DFT results

We ran HSE06 on NdZnAsO [R-3m, No. 166] (remark: 4f levels left out) and found that its theoretical direct band gap is 1.77 eV and its bandgap calculated with spin–orbit coupling (SOC) is 1.46 eV. When NdZnAsO (P4/nmm) is measured, the optical gap is 1.9 eV (roughly, at an unstated temperature, by optical measurement) and the band gap is 1.9 eV (optical). When Ni3SnN [Pm-3m, No. 221] (+1.5% biaxial strain in the (111) plane) is calculated with HISS, the lowest ω_opt(Γ) (< 0 if imaginary) is 67.76 cm^-1. We ran r2SCAN + spin-orbit coupling on n-type carriers in Mg6TiO8 [Fm-3m, No. 225] and found that its Seebeck coefficient S at room temperature and doping concentration 1e+18 cm⁻³ is -792 μV K⁻¹, its Seebeck coefficient S at room temperature and doping concentration 1e+19 cm⁻³ is -594 μV K⁻¹, its Seebeck coefficient S at room temperature and doping concentration 1e+20 cm⁻³ is -396 μV K⁻¹ and its Seebeck coefficient S at room temperature and doping concentration 1e+21 cm⁻³ is -200 μV K⁻¹. We ran r2SCAN on NaAlP2S6 [Fdd2, No. 43] and found that its largest linear electro-optic coefficient is 0.96 pm/V, its maximum electro-optic figure of merit n³r is 9.92 pm/V and its largest n³r divided by the dielectric constant along the field is 1.17 pm/V.